O8Si3Ti (Pmmm) | PET-OMAD-S (machine-learned potential) | lowest optical phonon at the zone centre (negative if imaginary) 150.9 cm⁻¹ | mean linear thermal expansion coefficient at 300 K 5.042 10⁻⁶/K | mean Grüneisen parameter at 300 K 1.296 | heat capacity at constant pressure at 300 K 188.5 J/(mol K) | entropy at 298.15 K 129.7 J/(mol K)
magnesium metastannate (MgSnO3) (R32) | PET-OMAD-S (machine-learned potential) | lowest optical phonon at the zone centre (negative if imaginary) 193.4 cm⁻¹ | mean linear thermal expansion coefficient at 300 K 7.657 10⁻⁶/K | mean Grüneisen parameter at 300 K 1.269 | heat capacity at constant pressure at 300 K 95.85 J/(mol K) | entropy at 298.15 K 84.30 J/(mol K)
pyrite-type ruthenium disulphide (RuS2) (Pa-3), pressure: 6 GPa | PET-OMAD-S (machine-learned potential) | lowest optical phonon at the zone centre (negative if imaginary) 177.8 cm⁻¹ | mean linear thermal expansion coefficient at 300 K 6.081 10⁻⁶/K | mean Grüneisen parameter at 300 K 1.566 | heat capacity at constant pressure at 300 K 62.01 J/(mol K) | entropy at 298.15 K 55.11 J/(mol K) [measured: RuS2 (Pa-3) at ambient pressure: heat capacity 60.81 J/(mol K) (powder, 298.15 K, adiabatic calorimetry); RuS2 (pyrite type, Pa-3) at ambient pressure: standard entropy 54.4 J/(mol K) (298 K)]
Al2BP3 (I-4m2) | DFT-PBEsol | lowest optical phonon at the zone centre (negative if imaginary) 117.5 cm⁻¹ | mean linear thermal expansion coefficient at 300 K 3.308 10⁻⁶/K | mean Grüneisen parameter at 300 K 0.545 | heat capacity at constant pressure at 300 K 116.94 J/(mol K) | entropy at 298.15 K 109.98 J/(mol K)
cadmium(II) oxide (CdO) (P4_2/mnm) | DFT-PBEsol | lowest optical phonon at the zone centre (negative if imaginary) 24.47 cm⁻¹ | mean Grüneisen parameter at 300 K 0.008 | heat capacity at constant pressure at 300 K 42.66 J/(mol K) | entropy at 298.15 K 59.38 J/(mol K) [measured: CdO (Fm-3m): heat capacity 43.4 J/(mol K) (298.15 K, evaluated compilation); CdO (monteponite, Fm-3m): standard entropy 54.8 J/(mol K) (298.15 K)]
dinickel phosphide (Ni2P) (Fm-3m) | DFT-PBEsol | lowest optical phonon at the zone centre (negative if imaginary) 240.5 cm⁻¹ | mean linear thermal expansion coefficient at 300 K 9.421 10⁻⁶/K | mean Grüneisen parameter at 300 K 1.801 | heat capacity at constant pressure at 300 K 68.73 J/(mol K) | entropy at 298.15 K 76.47 J/(mol K) [measured: Ni2P (P-62m): linear thermal expansion coefficient 15.05 10⁻⁶/K (300 to 1073 K), heat capacity 64.81 J/(mol K) (298 K), standard entropy 77.4 J/(mol K) (298 K)]
MgZn2Se3 (P3m1) | PET-OMAD-S (machine-learned potential) | lowest optical phonon at the zone centre (negative if imaginary) 44.35 cm⁻¹ | mean linear thermal expansion coefficient at 300 K 6.325 10⁻⁶/K | mean Grüneisen parameter at 300 K 0.640 | heat capacity at constant pressure at 300 K 141.18 J/(mol K) | entropy at 298.15 K 214.68 J/(mol K)
scheelite-type scandium vanadate (ScVO4) | PET-OMAD-S (machine-learned potential) | lowest optical phonon at the zone centre (negative if imaginary) 177.8 cm⁻¹ | mean linear thermal expansion coefficient at 300 K 6.935 10⁻⁶/K | mean Grüneisen parameter at 300 K 1.160 | heat capacity at constant pressure at 300 K 111.54 J/(mol K) | entropy at 298.15 K 103.50 J/(mol K) [measured: ScVO4 (zircon, I41/amd): linear thermal expansion coefficient 4.05 10⁻⁶/K (along a, 293 to 1473 K, high-temperature XRD)]